First-principles data

PBEsol predicts that 3R-AgInO2 has an elastic constant C33 of 320.8 GPa, an elastic constant C44 of 11.11 GPa and a Poisson's ratio (Hill average) of 0.383.
r2SCAN predicts that Sm3TaO7 (Ama2, orthorhombic) has a density of 7.98 g/cm³ and an energy above competing phases of -26 meV/atom.
PBEsol predicts that fluorite-type PbF2 (pressure: 15 GPa) (remark: without LO-TO splitting) has a highest zone-center phonon frequency of 315 cm-1. Measurements on PbF2 (Fm-3m) at ambient pressure find a highest zone-centre phonon of 257 cm⁻¹ (300 K, Raman scattering).
r²SCAN+rVV10 predicts that trippkeite CuAs2O4 (remark: the magnetic order is undecided) has a net magnetic moment of 0.14 μB/atom. Experiment gives it a saturation moment per atom of 0.15 μB (tetragonal trippkeite (schafarzikite type), 1.85 K, SQUID magnetization).
r²SCAN+rVV10 predicts that CsCaBi (P4/nmm, tetragonal) has a density of 4.76 g/cm³, an energy above competing phases of -99 meV/atom and a cohesive energy of 2.77 eV/atom.
r²SCAN+rVV10 gives Na3LaI3Br3 (Cm, monoclinic) a density of 3.91 g/cm³ and a cohesive energy of 3.38 eV/atom.
HSE06+D3 gives UTeO6 (R-3, rhombohedral) a volume of 13.8 Å³/atom.
r2SCAN predicts that TaRhPt (Pnma, orthorhombic) has a net magnetic moment of 0.00 μB/atom.
r²SCAN+rVV10 gives Cs2CaI4 (I4/mmm, tetragonal) a formation energy of -1.81 eV/atom.
r²SCAN, of the electrons alone, at long wavelengths predicts that HfNF (R-3m) has a birefringence of 0.284 and a refractive index of 2.256.
PBE gives UPtGe (Pnma) a density of 14.28 g/cm³, an energy above competing phases of 6 meV/atom, a cohesive energy of 5.81 eV/atom and a states at Fermi level of 1.52 per eV per atom.
PBEsol gives ZrTi3O8 (C222) (remark: doubtful) a static dielectric constant of 94.4.
HSE06 predicts that V2O5 (Fdd2, orthorhombic) has a calculated least direct gap of 4.35 eV. Measurements on V2O5 (Pmmn) find a smallest direct gap of 2.3 eV (powder, diffuse reflectance).
vdW-DF3-opt2 predicts that Pb2Cd(BO3)2 (R-3, rhombohedral) has a formation energy of -1.85 eV/atom.
r2SCAN predicts that hexagonal ErGaO3 has a density of 7.90 g/cm³ and an energy above competing phases of 22 meV/atom.
r²SCAN+rVV10 predicts that PoTe (P4/mmm, tetragonal) has a net magnetic moment of 0.00 μB/atom.